Computed values

Compound; Space group; System; Functional; Theoretical minimum direct band gap [eV]; measured
rock-salt SrS; -; +1.2% biaxial strain in the (001) plane; PBE0@PBE; 4.725; unstrained SrS (NaCl structure, Fm-3m): smallest direct gap 4.83 eV (2 K, at X)
GeSi5; I-4m2; -; HSE06@PBE; 1.158; -
beta-SiC; -; -2.4% uniaxial strain along [110]; GGA-PBE; 4.304; unstrained SiC (3C, F-43m): smallest direct gap 5.8 eV (X5v-X1c critical point transition, assigned with band calculation, reflectivity)
O4 Si1 Sn1; P2, monoclinic; -; HSE06@PBE; 4.567; -
Al1 N2 Sc1; P3m1, trigonal; -; GW (G0W0 from PBE); 4.399; -
zinc-blende GaAs; -; +2.4% uniaxial strain along [110], other dimensions held; LDA; 0.258; unstrained GaAs (zincblende, F-43m): band gap 1.4 eV
periclase (MgO); -; -3.6% biaxial strain in the (111) plane; GW (G0W0 from PBE); 7.707; unstrained MgO (rock-salt, Fm-3m): band gap 7.8 eV (approximate)
beta-SrCN2; R-3m, rhombohedral; -1.6% biaxial strain in the (0001) plane; HSE06@PBE; 5.529; -
Rb2HgO2; I4/mmm; -; GGA-PBEsol; 2.120; -
InAlN2; R3m; -; HSE06@PBE; 1.908; Al0.5In0.5N (alloy, wurtzite, P63mc): optical gap 2.56 eV (film, sputtered on sapphire, degenerate n-type 10^20-10^21 cm-3, Burstein-Moss shifted)
hexagonal diamond Si; -; -; HSE; 1.724; Si (phase not stated): smallest direct gap 3.4 eV (4 K)
wurtzite BP; P6_3mc, hexagonal; -; B3LYP; 4.287; BP (F-43m): smallest direct gap 4.25 eV (film, photo- and electroreflectance)
Mg1 O2 Zn1; P-6m2, hexagonal; +2% biaxial strain in the (0001) plane; HSE06@PBE; 3.779; Mg1 O2 Zn1 (alloy, P63mc): band gap 4.5 eV (film)
As2 Cd1 K4; R-3m, rhombohedral; -; GGA-PBEsol; 0.759; -
cubic CaF2; -; +1% uniaxial strain along [001]; HSE06@PBE; 9.725; unstrained CaF2 (Fm-3m): smallest direct gap 12.1 eV (far-UV reflectance)
Ca3PCl3 perovskite; -; +1.5% biaxial strain in the (001) plane; HSE06@PBE; 2.901; -
wurtzite ZnS; P63mc; -3% biaxial strain in the (0001) plane, other dimensions held; GGA-PBEsol; 2.304; unstrained ZnS (2H, P63mc): band gap 3.91 eV (2 K, gap at Gamma)
Ga1 N2 Sc1; P3m1, trigonal; -; PBE0; 4.250; -
Sb2 Se1 Te2; R3m, rhombohedral; sheet, 3 layers; HSE06@PBE; 0.316; bulk Sb2 Se1 Te2 (R-3m): band gap 0.34 eV (296 K, optical transmission)
zinc-blende CdTe; -; +3% biaxial strain in the (001) plane, other dimensions held; GGA-PBE; 0.346; unstrained CdTe (F-43m): band gap 1.47 eV (direct)
Ga1 In1 N2; -; (11-20) film, about 8 Å thick (on the ordered crystal's own axes), with Sb for the outermost In; PBE0@PBE; 2.952; -
Al1 B1 N2; P3m1, trigonal; -; HSE; 6.504; -
rock-salt BaS; Fm-3m, cubic; (110) slab, 6.8 Å film; GGA-PBE; 1.181; bulk BaS (NaCl type, Fm-3m): smallest direct gap 3.94 eV (single crystal, 2 K, direct gap at X point)
BaGaGeH; P3m1; on the lattice of SrGaGeH; PW91; 0.561; -
Janus SnSSe; -; +0.5% biaxial strain in the (0001) plane; PW91; 1.060; -
Cd3 Mg1 S2 Se2; Cm, monoclinic; (010) slab, 6.3 Å film; PBEsol+D3; 1.934; -
rock-salt NaBr; Fm-3m; -; PBEsol+D3(BJ); 4.259; band gap 7.1 eV
ZnO; F-43m; at 6 GPa; GGA-PBEsol; 0.666; ZnO (zinc blende, F-43m) at ambient pressure: band gap 3.27 eV
Al1 As1 N1 Y1; P3m1, trigonal; -; r²SCAN; 2.741; -
hexagonal ZnTe; P6_3mc, hexagonal; -; HSE; 2.327; ZnTe (P63mc): band gap 2.3 eV (nanostructure, micro-photoluminescence of single nanowires at room temperature)
2H-SnS2; -; +0.5% biaxial strain in the (0001) plane; GW (G0W0 from PBE); 2.278; unstrained SnS2 (CdI2 type, P-3m1): smallest direct gap 2.88 eV (single crystal, forbidden direct transitions, optical absorption)
alpha-LiAlO2; R-3m; +1.6% biaxial strain in the (11-20) plane, other dimensions held; HSE06@PBE; 7.998; -